{"formula": "B2 NiGa", "sg": "Pm-3m", "xc": "revTPSS", "volume [Å³/atom]": 11.8, "measured": "volume = 12.09 Å³/atom (diffraction)"}
{"formula": "monoclinic CaHfSi2O7", "sg": "C2", "case": "at 300 K", "xc": "r2SCAN", "κ_lat (a axis) [W/mK]": 2.9, "lattice thermal conductivity along the b axis [W/mK]": 2.4, "c-axis lattice thermal conductivity [W/mK]": 3.6}
{"formula": "full-Heusler Ru2TiGe", "xc": "HSE06 with spin–orbit coupling", "m_e* [m₀]": 0.53}
{"formula": "orthorhombic magnesium orthosilicate", "sg": "Cmc21", "xc": "r2SCAN", "O a-axis RMS displacement at 298 K [Å]": 0.065, "square root of the b-axis mean-square displacement of O at 298 K [Å]": 0.063, "root mean square atomic displacement (O, ∥ c, 298 K) [Å]": 0.063}
{"formula": "Sr2RhPd3In4", "sg": "P-4m2", "xc": "r2SCAN", "ρλ along the worst axis [×10⁻¹⁶ Ω m²]": 24.5}
{"formula": "triclinic ZnNiSb2O5", "sg": "P-1", "xc": "r2SCAN+U+rVV10", "largest atom-resolved magnetic moment [Bohr magnetons]": 1.66, "μ_0M_s [T]": 0.00}
{"formula": "trigonal YMgNi2Ga2", "sg": "P-3m1", "xc": "r2SCAN", "modulus of rigidity [GPa]": 43.1, "Young's modulus [GPa]": 113, "transverse contraction ratio": 0.31, "D_calc [g/cm^3]": 6.17, "bulk modulus [GPa]": 97.7, "A^U": 1.3}
{"formula": "alpha-quartz GeO2", "sg": "P3121", "case": "Al on Ge's site next to P on Ge's site", "xc": "r2SCAN", "binding energy of the complex (Al_Ge⁰ + P_Ge⁺ -> (Al_Ge-P_Ge)⁺, positive = bound) [eV]": 0.42, "binding energy of the complex (Al_Ge⁻ + P_Ge⁺ -> (Al_Ge-P_Ge)⁰, positive = bound) [eV]": 1.03}
{"formula": "Y8In", "sg": "I4/mmm", "xc": "r2SCAN", "electronic density of states at the Fermi level N(E_F) [per eV per atom]": 0.84}
{"formula": "4Hb-tantalum disulfide", "xc": "r2SCAN+rVV10", "relative change in magnetic moment per unit volumetric strain, (dM/M)/(dV/V)": 2.05, "bulk modulus [GPa]": 38.0}
{"formula": "tetragonal K2BaNpF8", "sg": "I-4m2", "xc": "r2SCAN", "formation energy relative to the convex hull [meV/atom]": 4, "E_coh [eV atom⁻¹]": 5.05, "D_calc [g/cm^3]": 4.77, "formation energy with SOC [eV atom⁻¹]": -3.786}
{"formula": "monoclinic Cs3YBi2Se6", "sg": "C2/m", "case": "light: 520, lifetime: 1, gap: HSE06, bands: semilocal", "xc": "AMSET (on r2SCAN's bands)", "electron mobility in the cell [cm² V⁻¹ s⁻¹]": 9.0, "hole mobility μ_p in the solar cell [cm² V⁻¹ s⁻¹]": 6.8}